DFT results

Q: What does PBE+D3(BJ) give for rock-salt NaCl [Fm-3m] (at 6 GPa)?
A: The volume is 18.8 Å³/atom.
Experimentally, NaCl (Fm-3m) at ambient pressure has a volume of 22.43 Å³/atom (298 K, diffraction).

Task: estimate the r²SCAN+U result for uranium pentoxide (U2O5) [Cm].
Answer: volume 13.2 Å³/atom
In experiments on U2O5 (Pnma), the volume is 16.04 Å³/atom (diffraction).

Q: What does r²SCAN give for D022 niobium trialuminide?
A: The volume is 15.8 Å³/atom.

Task: estimate the r²SCAN+rVV10 result for Ba3LaAs3 [R3c].
Answer: volume 33.0 Å³/atom

Q: What does EAM (force field) give for FeSi-type AlPt?
A: The volume is 15.3 Å³/atom.

Q: What does r²SCAN give for the tungsten molybdenum palladium silicide WMoPdSi3 [Amm2]?
A: The volume is 14.1 Å³/atom.

Task: estimate the r²SCAN+rVV10 result for the thallium copper selenide TlCuSe2 [P-4m2].
Answer: volume 25.3 Å³/atom
Experimentally, TlCuSe2 (I-42d) has a volume of 24.81 Å³/atom (diffraction).

Q: What does PET-OMAD-S (machine-learned potential) give for dicalcium nitride (Ca2N) [R-3m]?
A: The volume is 24.8 Å³/atom.
In the lab, Ca2N (R-3m) shows a volume of 24.02 Å³/atom (298 K, diffraction).

Q: What does rSCAN give for zinc(II) selenide (ZnSe)?
A: The volume is 22.6 Å³/atom.
As measured, ZnSe (F-43m) has a volume of 22.76 Å³/atom (diffraction).

Q: What does HSE give for orthorhombic AIS?
A: The volume is 24.9 Å³/atom.
In experiments on it, the volume is 24.22 Å³/atom (diffraction).

Q: What does GGA-PBEsol give for elemental silver (Ag) (under biaxial strain of -0.75% in the (001) plane) (remark: doubtful: the k-mesh, or the interpolation on it, may be too coarse)?
A: The volume is 16.6 Å³/atom.
As measured, unstrained Ag (Fm-3m) has a volume of 17.06 Å³/atom (diffraction).

Task: estimate the r²SCAN result for the cerium osmium boride CeOs3B2 [P6/mmm].
Answer: volume 13.4 Å³/atom